Calculated properties

- ScRuSi (space group Pnma): r²SCAN Ru quadrupolar coupling constant C_Q (absolute value) 45.0 MHz, highest-frequency Ru NQR line 13.2 MHz, V_zz at the Si nucleus 2.48 ×10²¹ V/m², electric field gradient asymmetry η at the silicon nucleus 0.04
- SrCaCo(PO4)2 (space group P-1): r2SCAN+U lattice vibrational free energy at 50 K 83 meV atom⁻¹, lattice vibrational free energy at 100 K 81 meV atom⁻¹, lattice vibrational free energy at 200 K 72 meV atom⁻¹, lattice vibrational free energy at 298 K 56 meV atom⁻¹, lattice vibrational free energy at 600 K -25 meV atom⁻¹, lattice vibrational free energy at 1000 K -185 meV atom⁻¹
- AgPdAuF6 (space group P42nm): r2SCAN+SOC (remark: The undoped crystal's own electrons and holes change the coefficient by 10 μV/K or more up to 10¹⁸ per cm³ at 300 K, up to 10²⁰ at 600 K and up to 10²¹ at 900 K, and the second set's often at heavier doping and lower temperature too. Those values, of which some even have their sign reversed, hang on the gap, and on giving electrons and holes the same relaxation time. r2SCAN usually makes a gap too narrow. HSE06 gives these bands a gap of 1.04 eV; The holes are so heavy that they may hop rather than move in bands, which the calculation assumes) thermoelectric power of the undoped crystal parallel to the a axis at room temperature -557 μV/K, thermoelectric power of the undoped crystal parallel to the a axis at 600 K -371 μV/K, thermoelectric power of the undoped crystal parallel to the a axis at 900 K -285 μV/K, undoped thermopower at room temperature with ∇T along c -303 μV/K, undoped thermopower at 600 K with ∇T along c 98 μV/K, undoped thermopower at 900 K with ∇T along c 181 μV/K
- FeCo2NiN (space group P4/mmm): r²SCAN Fe atomic magnetic moment μ(Fe) 2.66 μ_B, Co atomic magnetic moment μ(Co) 1.53 μ_B, Ni atomic magnetic moment μ(Ni) 0.83 μ_B, N atomic magnetic moment μ(N) 0.09 μ_B
- Ce2UPu3N6 (space group C2/m): r²SCAN magnetisation μ_0M 0.052 T, spin polarization ratio at the Fermi level 16 %
- NaPr4N2I7 (space group Pna21): r2SCAN+rVV10 (remark: 4f levels left out) hull distance 0.0 meV atom⁻¹, density 5.41 g/cm^3, formation energy with SOC -1.689 eV/atom
- In4GeS4 (space group Pa-3): r²SCAN calculated VBM–CBM gap 1.62 eV
- Rh2Zn2Ge (space group P4/mbm): r²SCAN mean interband ε″ (800–2500 nm) 15
- RbSc(CO3)2 (space group C2/c): r²SCAN hull distance 11 meV atom⁻¹, cohesive energy 5.96 eV/atom, density 3.12 g/cm^3
- NiPt4 (space group I4/m), (101) face, top layer a half layer of Ni, then Pt: r²SCAN surface relaxation Δz of the outer Ni atoms (relative to the slab center, outward positive) -0.31 Å
- CrP4 (space group C2/c): r²SCAN shear modulus 78.1 GPa, Young's modulus 184 GPa, ν 0.18, density 3.76 g/cm^3, inverse volume compressibility 88.1 GPa, universal anisotropy index A^U 2.6; vs observed: bulk modulus = 132.3 GPa (powder, X-ray diffraction in a diamond anvil cell)
- Cs2AcBiS4 (space group P2/m): r2SCAN+rVV10 mean Bader charge on cesium atoms 0.79 e, mean Bader charge on bismuth atoms 1.37 e, mean Bader charge on actinium atoms 2.06 e, mean Bader charge on sulfur atoms -1.25 e
- (H3O)2ZrF6 (space group C2/c), (11-2) surface, ending in F over F, H and F, from the bulk band edges: HSE06 surface electron affinity χ 2.14 eV
- amorphous In45Ga28Ge27 oxide: r2SCAN+rVV10 (remark: a learned potential made the glass) harmonic phonon specific heat at 500 K 0.499 J g⁻¹ K⁻¹, harmonic phonon specific heat at 600 K 0.516 J g⁻¹ K⁻¹
- Ba2CuPaS5 (space group Cmc21): r2SCAN+rVV10 shifted to the HSE06 gap refractive index at 589 nm for light polarized along a 2.72, index of refraction for b-polarized light (589 nm) 2.80, refractive index n_c at 589 nm 2.54
- Gd4RhIn (space group F-43m): r²SCAN mean Bader charge on gadolinium atoms 0.92 e, mean Bader charge on rhodium atoms -2.29 e, mean Bader charge on indium atoms -1.40 e
- Y4ScZn (space group P4/mmm): r²SCAN average volume per atom 28.5 A^3/atom
- amorphous Hf68Sr32 oxide: r²SCAN (remark: a learned potential made the glass) static dielectric constant 15.787
- Cs3AgO (space group P63/mmc): r2SCAN+D4 mean electronic dielectric constant ε_∞ 4.827, long-wavelength index of refraction (isotropic average) 2.197
- NaSrFeH6 (space group F-43m): r²SCAN hull distance 29 meV atom⁻¹, cohesive energy 2.75 eV/atom, density 2.93 g/cm^3
- C10H14N2O4Se (space group P21): HSE06 calculated VBM–CBM gap 4.03 eV
- Zr6Si2BC (space group Amm2), 2:2 superlattice: PET-OMat-S (machine-learned potential) modulus of rigidity (Hill average) 73.12 GPa, Young's modulus (Voigt–Reuss–Hill average) 186.3 GPa, polycrystalline Poisson's ratio ν (Hill average) 0.274, polycrystalline P-wave velocity 6.300 km s⁻¹, transverse wave speed c_T in a polycrystalline solid 3.516 km s⁻¹, Debye temperature from elastic constants 448.2 K
- CoPt2 (space group Immm): HSE12s calculated VBM–CBM gap 0.00 eV
- YIr3P2 (space group C2/m): r²SCAN Y 4d orbital occupancy per atom 2.2, yttrium 4d band centre (filled states only, Fermi level at zero) -3.63 eV, Ir 5d orbital occupancy per atom 7.9, iridium 5d band centre (filled states only, Fermi level at zero) -3.73 eV, P 3p orbital occupancy per atom 3.5, phosphorus 3p band centre (filled states only, Fermi level at zero) -5.94 eV
- MgZrNi2Bi2 (space group Fdd2), Ta substituting for Zr, 1 in 4: WC (remark: doubtful: it includes the strain energy of another functional's geometry) energy of substitution 1.97 eV
- C6H4N2S2 (space group P212121): r2SCAN+rVV10 S 3p orbital occupancy per atom 3.8, occupied S 3p band center relative to the valence band maximum -3.79 eV
- Ti2Ta4Ge3C3 (space group C2/c): r²SCAN plasma frequency 4.28 eV, square root of the mean-square Fermi velocity 4.24 ×10⁵ m/s, resistivity–mean free path product (ρλ) 13.3 ×10⁻¹⁶ Ω m², ω_p,min 3.29 eV, largest principal value of ω_p 4.77 eV, best-axis ρλ 11.0 ×10⁻¹⁶ Ω m²
- Fe4Al11 (space group P-1): r²SCAN density of electronic states at ε_F 0.19 per eV per atom
- Ra2YWO6 (space group R-3m): r2SCAN+U nearest-neighbour bond length d(W–O) 1.99 Å, nearest-neighbour bond length d(Y–O) 2.26 Å, nearest-neighbour bond length d(Ra–O) 2.99 Å
- Ba8Bi4O17 (space group Cm): r²SCAN nearest-neighbour bond length d(Bi–O) 2.05 Å, nearest-neighbour bond length d(Ba–O) 2.47 Å
- NpPd2Ge2 (space group I4/mmm), (100) face, thickness t = 8.2 Å: r²SCAN (remark: doubtful) electronic density of states near the Fermi level (within about 0.2 eV) 0.693 states/eV per atom
- Ba3SiO5 (space group P-43m): PBEsol modulus of rigidity (Hill average) 30.73 GPa, Young's modulus (Voigt–Reuss–Hill average) 82.00 GPa, stiffness matrix element C11 114.3 GPa, stiffness matrix element C12 66.45 GPa, stiffness matrix element C44 36.35 GPa